ZrLu₂O₅ (Cmcm, No. 63), Zr self-interstitial (Zrᵢ) / DD-RSH-CAM / (0/+) donor level above the valence band 6.14 eV / (0/+) donor level below the conduction band 1.22 eV / (-/0) acceptor level above the valence band 6.75 eV / (-/0) acceptor level below the conduction band 0.61 eV / (2-/-) double acceptor level above the valence band 6.98 eV / (2-/-) double acceptor level below the conduction band 0.38 eV
WFeCo2 (P4/mmm) / r2SCAN / L* (CIELAB colour) 85 / color coordinate a* -1 / CIELAB b* (+ yellow, − blue) 3 / chroma in the CIE L*a*b* colour space 3
MoTaS₂Te₂ (P3m1, No. 156), As substituting for S (As_{S}) (site 2 of 4), 1 in 12 / PBEsol / N(E) within ~0.4 eV of E_F 0.604 states/eV per atom / total magnetic moment per cell 0.000 Bohr magnetons / maximum site-projected spin moment 0.000 Bohr magnetons
Ti₅As₃ (Pnma, No. 62) / r2SCAN / shear modulus 59.4 GPa / E-modulus 157 GPa / Poisson's ratio (μ) 0.32 / density ρ 6.03 g/cm³ / hydrostatic bulk modulus 144 GPa / universal anisotropy factor A_U 0.23
Au₃K₂RbSb₂ (R-3m, No. 166) / r2SCAN+rVV10 / enthalpy of formation -0.52 eV atom⁻¹
Ga₂Pd₃Sr (P6/mmm, No. 191) / r2SCAN / Sr 4d PDOS at E_F (states/eV/Sr atom) 0.13 / Pd 4d PDOS at E_F (states/eV/Pd atom) 0.10 / Ga 4s PDOS at E_F (states/eV/Ga atom) 0.034 / Ga 4p PDOS at E_F (states/eV/Ga atom) 0.26
SnMn₄S₈ (R-3m, No. 166) / HSE06 / theoretical band-gap energy 0.00 eV
stannite CdAg₂GeSe₄ / r2SCAN+SOC (remark: The undoped crystal's own electrons and holes change the coefficient by 10 μV/K or more up to 10¹⁹ per cm³ at 600 K and up to 10²⁰ at 900 K, and the second set's often at heavier doping and lower temperature too. Those values, of which some even have their sign reversed, hang on the gap, and on giving electrons and holes the same relaxation time. r2SCAN usually makes a gap too narrow. HSE06 gives these bands a gap of 0.81 eV) / thermopower S (undoped, T = 300 K) -366 μV K⁻¹ / thermopower S (undoped, T = 600 K) -181 μV K⁻¹ / thermopower S (undoped, T = 900 K) -124 μV K⁻¹
CrInLa₃S₇ (P1, No. 1) / r2SCAN (remark: without LO-TO splitting) / highest phonon wavenumber at q = 0 (without LO–TO splitting) 357 1/cm
LaSrF₅ (P4/mmm, No. 123) / RPA@r2SCAN (remark: doubtful: it includes the strain energy of another functional's geometry) / enthalpy of formation -4.19 eV atom⁻¹
LiRb₅O₂Se (P4/mmm, No. 123) / r2SCAN+rVV10 / shortest Li–O bond length 1.76 Å / shortest Rb–O bond length 2.77 Å / shortest Rb–Se bond length 3.58 Å
PtThAs (P3m1, No. 156) / r2SCAN / number of 6d electrons per thorium atom in filled states 2.7 / mean energy of the filled thorium 6d states measured from the Fermi level -3.24 eV / number of 5f electrons per thorium atom in filled states 0.6 / mean energy of the filled thorium 5f states measured from the Fermi level -2.40 eV / number of 5d electrons per platinum atom in filled states 8.7 / mean energy of the filled platinum 5d states measured from the Fermi level -4.19 eV
Fe₄MoSc (F-43m, No. 216) / r2SCAN / Sc 3d PDOS at E_F (states/eV/Sc atom) 0.73 / Mo 4d PDOS at E_F (states/eV/Mo atom) 2.65 / Fe 3d PDOS at E_F (states/eV/Fe atom) 0.65
ZnMgO₂ (Cmmm, No. 65), +1% biaxial strain in the (001) plane / r2SCAN / longest O–neighbour distance in the first coordination sphere 2.014 Å / out-of-plane strain ε_⊥ for the (001) orientation -0.975 %
MgAgAs-type SnNiHf, temperature: 300 / HSE06 / lattice thermal conductivity along the c axis at room temperature (BTE, HSE06) 18.84 W m⁻¹ K⁻¹; vs experimental value: thermal conductivity 6.7 W/(m K) (300 K)
C24H28EuLiN8S4 (C2) / r2SCAN+rVV10 / electric field gradient V_zz at Li -0.049 ×10²¹ V/m² / Li-site field-gradient asymmetry parameter 0.81 / magnitude of e²qQ/h at the Li site 0.047 MHz / maximum lithium nuclear quadrupole resonance (NQR) frequency 0.026 MHz
Aem2 Ta3S2(010) on F-43m HfPdSn(110) / r2SCAN+rVV10 (remark: this method failed a lab check: work of separation) / work of separation per unit area 1.19 J/m^2
BiLi₂RbCl₆ (R-3, No. 148) / PBEsol (remark: doubtful) / hole effective mass (harmonic mean over directions) 3.125 m0
PtLu₂ (Pnma, No. 62), (010) facet, 6.9 Å film / HSE06 / N(E) within ~0.4 eV of E_F 0.785 states/eV per atom
Bi₂Si₃O₉ (P6₃/m, No. 176), P substituting for Si (P_{Si}) / HSE06 / (0/+) donor level above the valence band 4.42 eV / (0/+) donor level below the conduction band 0.67 eV / (-/0) acceptor level above the valence band 4.61 eV / (-/0) acceptor level below the conduction band 0.48 eV
Al₆GaP₂As₅ (Imm2, No. 44), Si substituting for As (Si_{As}) (site 4 of 5), 1 in 10 / HSE06 (remark: doubtful: the run may have ended in a false, metastable or unconverged electronic or spin state) / theoretical largest spacing between adjacent energy levels near the Fermi level 1.483 eV
NaHF₂ (I4/mcm, No. 140), free holes / HSE06+SOC / Seebeck coefficient at room temperature and a carrier concentration of 1e+18 cm⁻³ 845 μV K⁻¹ / Seebeck coefficient at room temperature and a carrier concentration of 1e+19 cm⁻³ 647 μV K⁻¹ / Seebeck coefficient at room temperature and a carrier concentration of 1e+20 cm⁻³ 449 μV K⁻¹ / Seebeck coefficient at room temperature and a carrier concentration of 1e+21 cm⁻³ 255 μV K⁻¹
Tm₅Te₈ (C2/m, No. 12) / r2SCAN+rVV10 / volume 34.0 Å3/atom
La₃Te₂S₂ (C2/m, No. 12) / r2SCAN+rVV10 / unscreened free-carrier plasma energy ħω_p 2.17 eV / minimum unscreened plasma energy over polarizations 1.60 eV / lowest plasmon frequency 1.09 eV / width of the transparency window above the plasmon 0.33 eV / solar-weighted absorptance of an optically thick sample 77 % / T_lum (film thickness 10 nm) 83 %
Rh₄Cr₃ (I4/mmm, No. 139), (100) facet, 6.6 Å film / r2SCAN+rVV10 (remark: doubtful: it includes the strain energy of another functional's geometry) / surface energy per unit area 2.50 J/m^2
VZnSF₅ (P-1, No. 2) / r2SCAN+U / phonon contribution to the Helmholtz free energy (T = 50 K) 50 meV atom⁻¹ / phonon contribution to the Helmholtz free energy (T = 100 K) 47 meV atom⁻¹ / phonon contribution to the Helmholtz free energy (T = 200 K) 33 meV atom⁻¹ / phonon contribution to the Helmholtz free energy (T = 298 K) 10 meV atom⁻¹ / phonon contribution to the Helmholtz free energy (T = 600 K) -100 meV atom⁻¹ / phonon contribution to the Helmholtz free energy (T = 1000 K) -303 meV atom⁻¹
orthorhombic GaLaO₃ (Pnma, No. 62), Zr substituting for La (Zr_{La}) / r2SCAN with HSE06 band edges / (-/+) transition level above the valence band 5.18 eV / (-/+) transition level below the conduction band 0.24 eV
RhBa₂O₃F (P4/nmm, No. 129) / r2SCAN / B_0 97 GPa
MgRh2Zn (Fm-3m) / r2SCAN / enthalpy of formation -0.45 eV atom⁻¹
AmCrTeO₆ (P-31c, No. 163) / r2SCAN+U / average Cr Bader charge 1.89 e / average Am Bader charge 2.25 e / average Te Bader charge 3.41 e / average O Bader charge -1.26 e
Er₂ZnS₂O₁₄Te₂ (P-1, No. 2) / HSE06 / ε_inf 3.17 / refr. index 1.78 / birefringence 0.095 / below-bandgap Fresnel reflectance 0.079 / electronic contribution to the polarizability 28.1 Å³ per formula unit
ZrHfO₄ (Pc, No. 7), La–Si complex (La_{Zr}–Si_{Hf}), an ordered alloy / HSE06 (remark: the host may rearrange around La_Zr–Si_Hf(+1); the host may rearrange around La_Zr–Si_Hf(+2)) / (+/2+) double donor level above the valence band 0.42 eV / (+/2+) double donor level below the conduction band 5.16 eV